First-principles data

rubidium neptunium sulfide (RbNpS2) (P6_3/mmc) by r²SCAN+rVV10 → cell volume per atom 29 A^3/atom
SiSn (P63mc) by AM05 → cell volume per atom 27 A^3/atom
La-Co-Sn compound La7Co2Sn3 (Cmmm) by r²SCAN → cell volume per atom 30 A^3/atom
CsRbAg6TeS3 (Cm) by PBEsol → cell volume per atom 31 A^3/atom
hcp Ho by revPBE → cell volume per atom 32 A^3/atom [lab value: volume = 31.12 Å³/atom (diffraction)]
Fe5B2Pb (I4/mcm) by PBEsol → cell volume per atom 12 A^3/atom
D022 Ni3V by optB88-vdW → cell volume per atom 11 A^3/atom [lab value: volume = 11.14 Å³/atom (diffraction)]
ZnMn3O7·3H2O (R-3) by r²SCAN+U+rVV10 → cell volume per atom 8 A^3/atom [lab value: volume = 8.52 Å³/atom (diffraction)]
tetragonal MoBaO4 by SevenNet-l3i5 (machine-learned potential) → cell volume per atom 18 A^3/atom [lab value: volume = 16.67 Å³/atom (298 K, diffraction)]
strontium manganese chromium fluoride (SrMn2CrF8) (Cmmm) by r²SCAN+U → cell volume per atom 15 A^3/atom
magnesium silver aluminum selenide (Mg2AgAlSe4) (I-42m) by r²SCAN → cell volume per atom 25 A^3/atom
NaPdPS4 (I4/mcm) by SCAN+rVV10 → cell volume per atom 23 A^3/atom [lab value: volume = 23.33 Å³/atom (diffraction)]
LaAsTe (Pnma) by HSE06 → cell volume per atom 28 A^3/atom [lab value: volume = 28.05 Å³/atom (153 K, diffraction)]
BaCeAgSe3 (Cmcm) by r²SCAN+rVV10 → cell volume per atom 28 A^3/atom
potassium lead antimonide (KPbSb) (P6_3mc) by r²SCAN+rVV10 → cell volume per atom 37 A^3/atom
Nb4MoGa (P4/mcc) by OFR2 → cell volume per atom 17 A^3/atom